Computed values

With DFT (PBEsol), we obtain for RuRhCo4 (space group C2/m) (remark: without LO-TO splitting) a highest Γ-point phonon frequency of 436 1/cm.
With r2SCAN+U, we obtain for CoBaTeO₅ (space group C2/c) (remark: has imaginary modes; without LO-TO splitting) a highest Γ-point phonon frequency of 773 1/cm.
Calculations on Ca2Si5N8 (space group Cc) with r2SCAN meta-GGA (remark: without LO-TO splitting) yield a highest Γ-point phonon frequency of 1107 1/cm.
Calculations on WZnAl2 (space group I-4m2) with SOGGA (remark: without LO-TO splitting) yield a highest Γ-point phonon frequency of 368 1/cm.
Calculations on La₂CoC₂ (space group I4/mmm) with MACE-MPA-0 (machine-learned potential) (remark: without LO-TO splitting) yield a highest Γ-point phonon frequency of 613 1/cm.
Calculations on Al₅NAs₄ (space group R3m) with PET-OMAD-S (machine-learned potential) (remark: without LO-TO splitting) yield a highest Γ-point phonon frequency of 690 1/cm.
With MACE-MPA-0 (machine-learned potential), we obtain for HgIn4As4S (space group R3m) (remark: without LO-TO splitting) a highest Γ-point phonon frequency of 269 1/cm.
Calculations on AlCuIrZr (space group F-43m) with HSE06 hybrid DFT (remark: without LO-TO splitting) yield a highest Γ-point phonon frequency of 265 1/cm.
Calculations on InGa₄PBi₄ (space group R3m) with DFT (PBEsol) (remark: without LO-TO splitting) yield a highest Γ-point phonon frequency of 292 1/cm.
Calculations on ZnBeGe₂As₄ (space group I-4) (uniaxial [110] strain of +1%, laterally clamped) with r2SCAN meta-GGA (remark: without LO-TO splitting) yield a highest Γ-point phonon frequency of 499 1/cm.
With DFT (PBEsol), we obtain for Ag₂GeSe₂Te (space group Imm2) (remark: without LO-TO splitting) a highest Γ-point phonon frequency of 271 1/cm.
With HISS, we obtain for R-Nb2O5 (space group C2/m) (-3% uniaxial strain along [001], other dimensions held) (remark: without LO-TO splitting) a highest Γ-point phonon frequency of 870 1/cm. As measured, unstrained Nb2O5 (N, C2/m) has a highest zone-centre phonon of 995 cm⁻¹ (298 K).
With r2SCAN meta-GGA, we obtain for ReGd₂O₅ (space group P4/n) (remark: without LO-TO splitting) a highest Γ-point phonon frequency of 780 1/cm.
With MACE-MPA-0 (machine-learned potential), we obtain for AuAgY₂Te (space group P-6m2) (at a pressure of 1.5 GPa) (remark: without LO-TO splitting) a highest Γ-point phonon frequency of 188 1/cm.
Calculations on tetragonal calcium tungsten oxide with r2SCAN+D4 (remark: without LO-TO splitting) yield a highest Γ-point phonon frequency of 926 1/cm. Experimentally, it has a highest zone-centre phonon of 911 cm⁻¹ (room-temperature Raman scattering).
Calculations on HfB₄H₁₆ (space group P-43m) with r2SCAN+rVV10 (remark: has imaginary modes; without LO-TO splitting) yield a highest Γ-point phonon frequency of 2690 1/cm.
Calculations on Cd2HgZnSe4 (space group P-4m2) with GAM (remark: without LO-TO splitting) yield a highest Γ-point phonon frequency of 180 1/cm.
With r2SCAN+D3(BJ)-ATM, we obtain for KNbO3 (space group Amm2) (+1.6% biaxial strain in the (010) plane) (remark: without LO-TO splitting) a highest Γ-point phonon frequency of 607 1/cm. In experiments on unstrained KNbO3 (orthorhombic perovskite, Amm2), the highest zone-centre phonon is 600 cm⁻¹ (ceramic, 300 K, Raman).
Calculations on Bi₂ZnK₂Rb₂ (space group R-3m) with PET-OMat-S (machine-learned potential) (remark: without LO-TO splitting) yield a highest Γ-point phonon frequency of 237 1/cm.
Calculations on Co₃BeTa₂ (space group R-3m) (using the Ta₂BeNb₃ cell parameters) with r2SCAN meta-GGA (remark: without LO-TO splitting) yield a highest Γ-point phonon frequency of 339 1/cm.
With r2SCAN+rVV10, we obtain for ZnSbN (space group Cm) (remark: has imaginary modes; without LO-TO splitting) a highest Γ-point phonon frequency of 2391 1/cm.
Calculations on InAgNi (space group Imma) with SevenNet-0 (machine-learned potential) (remark: without LO-TO splitting) yield a highest Γ-point phonon frequency of 243 1/cm.
Calculations on CuPdScGe₂ (space group I-4m2) ((001) biaxial strain, ε = -1.2%) with DFT (PBEsol) (remark: without LO-TO splitting) yield a highest Γ-point phonon frequency of 308 1/cm.
With r2SCAN meta-GGA, we obtain for Hg₄Se₂STe (space group Pm) (remark: without LO-TO splitting) a highest Γ-point phonon frequency of 238 1/cm.
Calculations on VRbBr₃ (space group P6₃/mmc) with r2SCAN+U+rVV10 (remark: without LO-TO splitting) yield a highest Γ-point phonon frequency of 257 1/cm.
Calculations on Sn₂CuAgS₄ (space group Fmm2) with r2SCAN meta-GGA (remark: has imaginary modes; without LO-TO splitting) yield a highest Γ-point phonon frequency of 282 1/cm.
Calculations on Ti3Co20B6 (space group Fm-3m) with r2SCAN meta-GGA (remark: without LO-TO splitting) yield a highest Γ-point phonon frequency of 582 1/cm.
Calculations on Ruddlesden-Popper Zn₂K₃F₇ ((100) biaxial strain, ε = +1.6%) with r2SCAN meta-GGA (remark: without LO-TO splitting) yield a highest Γ-point phonon frequency of 448 1/cm.
Calculations on tetragonal double perovskite WCdSr₂O₆ (space group I4/m) with r2SCAN meta-GGA (remark: has imaginary modes; without LO-TO splitting) yield a highest Γ-point phonon frequency of 838 1/cm. Measurements on WCdSr2O6 (P21/c) find a highest zone-centre phonon of 824 cm⁻¹ (powder, Raman).
With r2SCAN meta-GGA, we obtain for Be2Si2AsP3 (space group C2) (remark: without LO-TO splitting) a highest Γ-point phonon frequency of 588 1/cm.
With r2SCAN meta-GGA, we obtain for In₃Lu₆PN₂ (space group C2/m) (remark: without LO-TO splitting) a highest Γ-point phonon frequency of 414 1/cm.
With rVV10, we obtain for MoSeTe (space group P3m1) (remark: without LO-TO splitting) a highest Γ-point phonon frequency of 264 1/cm.